Calculated properties

With PBEsol+DMFT, we obtain for anti-CdI2-type Ti$_{2}$O an electronic specific-heat coefficient γ of 2.997 mJ/(mol K²).

Calculations on a (001)-oriented film of RuIr$_{3}$Co (approximately 10 Å thick, indexed in the ordered unit cell, with Rh on the outermost Ir sites) with PBEsol+DMFT yield an electronic specific-heat coefficient γ of 27.305 mJ/(mol K²).

Calculations on HfO$_{2}$-Al$_{2}$O$_{3}$-Y$_{2}$O$_{3}$-Ta$_{2}$O$_{5}$ glass (molar ratio 49.6:22.6:18:9.8) with r2SCAN+rVV10 (remark: a learned potential made the glass) yield a vibrational contribution to the entropy at 300 K of 2.23 k_B per atom and a zero-point vibrational energy of 72.9 meV per atom.

Calculations on orthorhombic Ti$_{3}$Cu$_{3}$Ga$_{2}$ (space group #47) with r2SCAN meta-GGA yield an energy above the ground-state hull of 80 meV per atom, an atomisation energy per atom of 4.18 eV atom⁻¹, an electronic DOS g(E$_{F}$) of 0.50 per eV per atom, a Sommerfeld parameter γ from the bare DOS at E$_{F}$ of 9.36 mJ/(mol K²) and a mass per unit volume of 6.90 g/cc.

With r2SCAN meta-GGA, we obtain for orthorhombic RuPt (space group #59) an energy above the ground-state hull of 34 meV per atom, an atomisation energy per atom of 5.99 eV atom⁻¹, an electronic DOS g(E$_{F}$) of 0.86 per eV per atom, a Sommerfeld parameter γ from the bare DOS at E$_{F}$ of 4.08 mJ/(mol K²), a mass per unit volume of 17.1 g/cc and a DFT+SOC formation energy of 0.001 eV atom⁻¹.

Calculations on Ti2FeNi (space group P4/mmm) with r2SCAN meta-GGA yield an energy above the ground-state hull of 21 meV per atom, an atomisation energy per atom of 4.96 eV atom⁻¹, an electronic DOS g(E$_{F}$) of 0.92 per eV per atom, a Sommerfeld parameter γ from the bare DOS at E$_{F}$ of 8.64 mJ/(mol K²) and a mass per unit volume of 6.55 g/cc.

With r2SCAN meta-GGA, we obtain for orthorhombic LaPtAg (space group #63) an energy above the ground-state hull of 42 meV per atom, an atomisation energy per atom of 4.97 eV atom⁻¹, an electronic DOS g(E$_{F}$) of 0.51 per eV per atom, a Sommerfeld parameter γ from the bare DOS at E$_{F}$ of 3.60 mJ/(mol K²), a mass per unit volume of 10.44 g/cc and a DFT+SOC formation energy of -0.780 eV atom⁻¹.

With r2SCAN meta-GGA, we obtain for rhombohedral HfMn$_{2}$ (space group #166) an energy above the ground-state hull of 40 meV per atom, an atomisation energy per atom of 4.42 eV atom⁻¹, an electronic DOS g(E$_{F}$) of 0.63 per eV per atom, a Sommerfeld parameter γ from the bare DOS at E$_{F}$ of 4.47 mJ/(mol K²), a mass per unit volume of 10.26 g/cc and a DFT+SOC formation energy of -0.156 eV atom⁻¹. When HfMn2 (P63/mmc) is measured, the formation enthalpy is -61 kJ/mol (by direct synthesis calorimetry).

With r2SCAN meta-GGA, we obtain for tetragonal LuCo$_{4}$B$_{4}$ (space group #137) an energy above the ground-state hull of 0.0 meV per atom, an electronic DOS g(E$_{F}$) of 0.33 per eV per atom, a Sommerfeld parameter γ from the bare DOS at E$_{F}$ of 7.02 mJ/(mol K²) and a mass per unit volume of 8.91 g/cc.

Calculations on monoclinic La$_{4}$InGe (space group #15) with r2SCAN meta-GGA yield an energy above the ground-state hull of 79 meV per atom, an atomisation energy per atom of 4.22 eV atom⁻¹, an electronic DOS g(E$_{F}$) of 0.80 per eV per atom, a Sommerfeld parameter γ from the bare DOS at E$_{F}$ of 11.34 mJ/(mol K²) and a mass per unit volume of 6.28 g/cc.

Calculations on CaCuBi (space group F-43m) with r2SCAN+rVV10 yield an energy above the ground-state hull of 64 meV per atom, an atomisation energy per atom of 3.53 eV atom⁻¹, an electronic DOS g(E$_{F}$) of 0.03 per eV per atom, a Sommerfeld parameter γ from the bare DOS at E$_{F}$ of 0.18 mJ/(mol K²), a mass per unit volume of 7.21 g/cc and a DFT+SOC formation energy of -0.533 eV atom⁻¹.

Calculations on Ba₃ScHfZrO₈F (space group P4mm, #99) with r2SCAN, harmonic, at constant volume yield a lattice specific heat at 298 K in the harmonic approximation (r2SCAN) of 314 J/(mol K).

Calculations on cubic TaIr$_{7}$ (space group #225) with r2SCAN meta-GGA yield an isochoric heat capacity C$_{V}$ at T = 50 K of 62.4 J/(mol K), an isochoric heat capacity C$_{V}$ at T = 100 K of 142.4 J/(mol K), an isochoric heat capacity C$_{V}$ at T = 200 K of 182.4 J/(mol K), an isochoric heat capacity C$_{V}$ at T = 298 K of 192.0 J/(mol K), an isochoric heat capacity C$_{V}$ at T = 600 K of 197.6 J/(mol K) and an isochoric heat capacity C$_{V}$ at T = 1000 K of 199.2 J/(mol K).

With r2SCAN+rVV10, we obtain for monoclinic Ag$_{2}$SiTe$_{3}$ (space group #9) a vibrational entropy at 50 K of 63.6 J/(mol K), a vibrational entropy at 100 K of 128.4 J/(mol K), a vibrational entropy at 200 K of 214.8 J/(mol K), a vibrational entropy at 298 K of 270.0 J/(mol K), a vibrational entropy at 600 K of 372.0 J/(mol K) and a vibrational entropy at 1000 K of 447.6 J/(mol K).

With PBEsol+DMFT, we obtain for Ni3In2Te2 (space group C2/m) an electronic specific-heat coefficient γ of 7.826 mJ/(mol K²).

With PBEsol+DMFT, we obtain for cubic ZrRh$_{2}$Ga (space group #225) an electronic specific-heat coefficient γ of 10.652 mJ/(mol K²).

Calculations on orthorhombic TaNb$_{3}$Ir$_{4}$ (space group #51) with r2SCAN meta-GGA yield an energy above the ground-state hull of 35 meV per atom, an atomisation energy per atom of 7.55 eV atom⁻¹, an electronic DOS g(E$_{F}$) of 0.85 per eV per atom, a Sommerfeld parameter γ from the bare DOS at E$_{F}$ of 16.00 mJ/(mol K²), a mass per unit volume of 16.07 g/cc and a DFT+SOC formation energy of -0.585 eV atom⁻¹.

Calculations on orthorhombic Y$_{3}$CuAs$_{2}$O$_{2}$ (space group #62) with PET-MAD, harmonic, on a structure that the potential relaxed and DFT didn't yield an upper-to-lower edge frequency ratio of the lowest phonon band gap (machine-learning potential, 1 if no gap) of 1.16, a MLIP zero-point energy E$_{ZPE}$ of 40.9 meV per atom and a vibrational entropy at 298 K by a learned potential of 236.0 J/(mol K).

With PBEsol+DMFT, we obtain for hexagonal Mg$_{2}$CoSn (space group #194) an electronic specific-heat coefficient γ of 7.384 mJ/(mol K²).

Calculations on tetragonal EuHBr (space group #129) with r2SCAN meta-GGA yield an isochoric heat capacity C$_{V}$ at T = 50 K of 28.5 J/(mol K), an isochoric heat capacity C$_{V}$ at T = 100 K of 42.6 J/(mol K), an isochoric heat capacity C$_{V}$ at T = 200 K of 49.8 J/(mol K), an isochoric heat capacity C$_{V}$ at T = 298 K of 56.1 J/(mol K), an isochoric heat capacity C$_{V}$ at T = 600 K of 67.2 J/(mol K) and an isochoric heat capacity C$_{V}$ at T = 1000 K of 71.7 J/(mol K).

Calculations on orthorhombic Y$_{2}$In$_{3}$Al$_{3}$ (space group #47) with r2SCAN meta-GGA yield an energy above the ground-state hull of 61 meV per atom, an atomisation energy per atom of 3.71 eV atom⁻¹, an electronic DOS g(E$_{F}$) of 0.38 per eV per atom, a Sommerfeld parameter γ from the bare DOS at E$_{F}$ of 7.20 mJ/(mol K²) and a mass per unit volume of 5.75 g/cc.

With r2SCAN meta-GGA, we obtain for tetragonal YNb$_{2}$Ga$_{4}$ (space group #139) an energy above the ground-state hull of 26 meV per atom, an atomisation energy per atom of 4.60 eV atom⁻¹, an electronic DOS g(E$_{F}$) of 0.37 per eV per atom, a Sommerfeld parameter γ from the bare DOS at E$_{F}$ of 6.09 mJ/(mol K²) and a mass per unit volume of 7.32 g/cc.

With r2SCAN meta-GGA, we obtain for hexagonal K$_{6}$CdO$_{4}$ (space group #186) a vibrational entropy at 50 K of 37 J/(mol K), a vibrational entropy at 100 K of 122 J/(mol K), a vibrational entropy at 200 K of 263 J/(mol K), a vibrational entropy at 298 K of 361 J/(mol K), a vibrational entropy at 600 K of 544 J/(mol K) and a vibrational entropy at 1000 K of 683 J/(mol K).

Calculations on orthorhombic Ba$_{4}$SeS$_{3}$ (space group #65) with r2SCAN+rVV10 yield a vibrational entropy at 50 K of 46.4 J/(mol K), a vibrational entropy at 100 K of 130.4 J/(mol K), a vibrational entropy at 200 K of 249.6 J/(mol K), a vibrational entropy at 298 K of 324.8 J/(mol K), a vibrational entropy at 600 K of 461.6 J/(mol K) and a vibrational entropy at 1000 K of 563.2 J/(mol K).